As measured, V3Pt (Pm-3n) has a volume of 13.95 Å³/atom (diffraction). When A15 V3Pt (Pm-3n) is calculated with DFT-LDA, the cell volume per atom is 13.1 Å³ per atom.

As measured, NaScO2 (R-3m) at ambient pressure has a volume of 11.77 Å³/atom (diffraction). When O3-NaScO2 (pressurized to 2 GPa) is calculated with GGA-PBEsol, the cell volume per atom is 11.3 Å³ per atom.